Calculated properties

With AM05, we obtain for TiTaCo [Fmmm] a DOS within ~0.2 eV of EF of 1.149 states/eV per atom.

Calculations on TiCo7 [P-6m2] with LDA yield a DOS within ~0.2 eV of EF of 1.436 states/eV per atom, a DOS spin polarization near EF of -20.79 % and a max. atomic spin moment ms of 1.290 Bohr magnetons.

With HSE06, we obtain for NbHfSe3Te [P3m1] a DOS within ~0.2 eV of EF of 0.411 states/eV per atom.

With optB88-vdW, we obtain for a (110) thin film of In2Pd3Sb (thickness ≈ 12 Å, indices referred to the ordered cell) a DOS within ~0.2 eV of EF of 0.476 states/eV per atom.

With rev-vdW-DF2, we obtain for the (101) face of AgY4La [P4/mmm] (t_film = 10.4 Å) a DOS within ~0.2 eV of EF of 1.604 states/eV per atom.

With r2SCAN+D3(BJ), we obtain for Pt3TeS3Se2 [P3m1] (ε_biax = -1% in the (0001) plane) a DOS within ~0.2 eV of EF of 0.118 states/eV per atom, a ΔE vs. the undeformed cell of 2.173 meV/atom and an average in-plane stress (σxx + σyy)/2 (tensile > 0) of -1.774 GPa.

Calculations on TaAsSe [Immm] with r2SCAN+SOC yield a DOS within ~0.2 eV of EF of 0.459 states/eV per atom.

Calculations on Ta2Ni2Ga [Cmmm] with r2SCAN yield a DOS within ~0.2 eV of EF of 0.598 states/eV per atom, an intraband plasma frequency ωp (isotropic average) of 4.711 eV and a ρ0λ averaged over transport directions of 10.57 10⁻¹⁶ Ω m².

Calculations on Ag2Sc3 [I4/mmm] with r2SCAN yield a DOS within ~0.2 eV of EF of 1.205 states/eV per atom, a Hill-averaged shear modulus GH of 17.67 GPa, an aggregate Young's modulus Y (VRH) of 49.05 GPa, an elastic constant C11 of 91.34 GPa, an elastic constant C12 of 53.81 GPa and an elastic constant C13 of 72.58 GPa.

With PBEsol, we obtain for TaTiO4 [I-4m2] ((001) in-plane biaxial strain of +1.6%, no out-of-plane cell relaxation) a DOS within ~0.2 eV of EF of 0.683 states/eV per atom, a DOS spin polarization near EF of 81.68 %, a max. atomic spin moment ms of 0.589 Bohr magnetons, a ΔE vs. the undeformed cell of 9.610 meV/atom and an average in-plane stress (σxx + σyy)/2 (tensile > 0) of 7.919 GPa.

Calculations on the (110) face of AgPdSr2 [Fm-3m] (t_film = 13.2 Å) with rev-vdW-DF2 (remark: doubtful) yield a DOS within ~0.2 eV of EF of 0.522 states/eV per atom.

With LDA (VWN), we obtain for Mo3Ta2 [R-3m] (with the lattice vectors of V2Mo3) a DOS within ~0.2 eV of EF of 0.497 states/eV per atom.

Calculations on Lu3SeP2 [Immm] with HSE06 yield a DOS within ~0.2 eV of EF of 0.199 states/eV per atom.

With PBEsol, we obtain for Al5CuFeLa [Imm2] (+6.75% [001]/[010] shear strain) a DOS within ~0.2 eV of EF of 0.507 states/eV per atom, a ΔE vs. the undeformed cell of 12.43 meV/atom and a shear stress σs of 3.429 GPa.

Calculations on GaAl2SrGe [Imm2] with r2SCAN+rVV10 yield a DOS within ~0.2 eV of EF of 0.296 states/eV per atom.

With TM, we obtain for rock-salt ZrN [Fm-3m] (-1.5% biaxial strain in the (111) plane) a DOS within ~0.2 eV of EF of 0.325 states/eV per atom, an average electron speed at the Fermi level of 10.05 10⁵ m/s, an intraband plasma frequency ωp (isotropic average) of 8.692 eV, a Drude ħω_p (ab-plane component) of 8.704 eV, a bare c-axis plasma frequency ωp,c of 8.666 eV and a ρ0λ averaged over transport directions of 6.852 10⁻¹⁶ Ω m². In the lab, ZrN (Fm-3m) shows a plasma energy of 8.07 eV (film, 295 K, Drude-Lorentz fit to published optical spectra), a plasma energy of 8.07 eV (at room temperature, by spectroscopic ellipsometry, on an epitaxial film) and a plasma energy of 7.66 eV (film, 295 K, Drude-Lorentz fit to published optical spectra).